DFT results

Within r2SCAN, GaSb doped to 10^19.26 cm⁻³ with zinc, grown at 415 °C in 10^−4 bar of hydrogen with the anion chemical potential a fraction 0.55 of the way from the anion-poor to the anion-rich limit, and subsequently annealed at 350 °C (remark: an upper limit) is found to have a log₁₀ of the concentration of compensating charges in cm⁻³ of 12.

Within GGA-PBEsol, elpasolite AgBiCl₆Cs₂ (at 1 GPa) is found to have a calculated bandgap energy of 1.54 eV. Experimentally, AgBiCl6Cs2 (elpasolite (double perovskite), Fm-3m) at ambient pressure has a band gap of 2.77 eV (powder, indirect).

B₂MoNbTi (Pmc2₁) was studied in r²SCAN, where its average volume per atom equals 11.8 A^3/atom.

Within GGA-PBE, YTe7 (Pm-3m) (wavelength: 532, thickness: 10) is found to have a minimum plasma frequency over polarization directions of 8.45 eV, a R at 532 nm of 89 %, a −ε′/ε″ (532 nm) of 4.54, a L* value of 96, a red–green coordinate a* of -4 and a CIE 1976 colour parameter b* of 16.

FO₂V (P1) was studied in r²SCAN, where its crystallographic density Dx equals 3.40 g/cm^3, its energy relative to the most stable decomposition products equals -4 meV per atom and its cohesion energy equals 5.45 eV/atom.

antifluorite K₂S was studied in r²SCAN, where its electronic dielectric permittivity εel (r2SCAN meta-GGA) equals 2.92.

Within GGA-PBE, smithsonite (CO₃Zn) (R3̄c) is found to have an orientationally averaged effective hole mass (harmonic average) of 1.762 mₑ.

Ra2LaPaO6 (Fm-3m) was studied in r²SCAN, where its crystallographic density Dx equals 8.09 g/cm^3, its energy relative to the most stable decomposition products equals -47 meV per atom and its cohesion energy equals 6.51 eV/atom.

Within PET-OMat-S+D3(BJ) (machine-learned potential), a nanosheet of 2H beta-GaSe (1 layer) is found to have a cleaving energy of 0.30 J/m2.

Within r²SCAN, AlO₈TlW₂ (P3̄m1) is found to have a crystallographic density Dx of 6.07 g/cm^3, an energy relative to the most stable decomposition products of 18 meV per atom and a cohesion energy of 6.06 eV/atom.

KScTe2 (R-3m) was studied in r2SCAN+rVV10, where its static εr equals 13.8.

Pa3Co4Ni2Ga5 (Immm) was studied in r²SCAN, where its spin polarization of the current (negative for minority spin) equals 0.0 %, its smallest principal plasma frequency equals 1.71 eV, its ħω_p (largest principal component) equals 3.85 eV, its ρ0λ equals 17.2 10⁻¹⁶ Ω m², its best-axis resistivity scaling figure of merit ρ0 × λ equals 9.2 10⁻¹⁶ Ω m² and its ρ × λ (worst-case axis) equals 38.6 10⁻¹⁶ Ω m².

Within r²SCAN, CuFeO₆Sr₂ (Fm3̄m) is found to have a crystallographic density Dx of 5.80 g/cm^3.

BaGaPt (P2₁3) was studied in r²SCAN, where its planar-surface αs equals 54 %, its −ε′/ε″ (532 nm) equals 0.00, its R at 532 nm equals 48 % and its visible light transmittance of a film 10 nm thick equals 29 %.

Within HSE, MgCd4Se5 (I-4) is found to have a calculated minimum direct band gap of 1.94 eV.

Cl₃RbV (P6₃/mmc) was studied in r²SCAN, where its site magnetic moment (max.) equals 2.38 Bohr magnetons, its net magnetization equals 0.00 T and its energy by which FM order is favored over the best competing order equals -154 meV per magnetic atom. Measurements on it find an ordered moment of 2.3 μB (for V, extrapolated to 0 K).

MoSiTi (I4₁md) was studied in GGA-PBEsol, where its polarization-averaged intraband plasma energy equals 2.759 eV, its free-carrier plasma energy in the ab plane equals 3.002 eV, its ωp ∥ c equals 2.192 eV, its ρ × λ (directional average) equals 19.69 10⁻¹⁶ Ω m², its in-plane ρ0 × λ (⊥ c) equals 17.38 10⁻¹⁶ Ω m² and its ρλ along the c-axis equals 26.84 10⁻¹⁶ Ω m².

Within HSE, Ag5AsS4Br2 (Amm2) is found to have a calculated bandgap energy of 1.91 eV.

Within a learned potential, quasi-harmonic to first order, on a structure that the potential relaxed and DFT didn't, V14OsSb (Pm-3m) is found to have a coefficient of linear thermal expansion parallel to c at room temperature (machine learning force field) of 7.5 ×10⁻⁶ K⁻¹.

Within HSE, AsBa₂Na (R3̄m) is found to have a calculated bandgap energy of 0.00 eV.

GdNaS₄Si (P2₁) was studied in HSE, where its formation energy per atom equals -1.49 eV/atom.

Eu2H3Cl (P-3m1) was studied in DFT-LDA, where its absorption length at 30.4 nm (TDDFT) equals 24.8 nm, its absorption length at 58.4 nm (TDDFT) equals 13.5 nm, its TDDFT reflectance at 30.4 nm equals 0.88 %, its TDDFT reflectance at 58.4 nm equals 2.8 % and its 1/e absorption depth at 30.4 nm normalised to that at 58.4 nm equals 1.8.

AuSc (Pm3̄m) was studied in r²SCAN, where its a-axis lattice constant equals 3.387 Å, its crystallographic density Dx equals 10.34 g/cm^3, its mean nearest-neighbor separation equals 2.933 Å and its mean interatomic distance between gold and its 8 nearest neighbouring atoms equals 2.933 Å. Experimentally, it has a = 3.369 Å (experimental lattice constant quoted from earlier work).

A sheet of VTe2 (two layers, parallel, Te over a deeper Te) was studied in PBE+D3(BJ), where its density of electronic states g(E) within roughly 0.2 eV on either side of the Fermi level equals 0.672 states/eV per atom, its spin polarization near EF equals -8.77 %, its largest atomic spin magnetic moment equals 0.635 Bohr magnetons and its adhesion energy between the two layers equals 0.589 J/m2.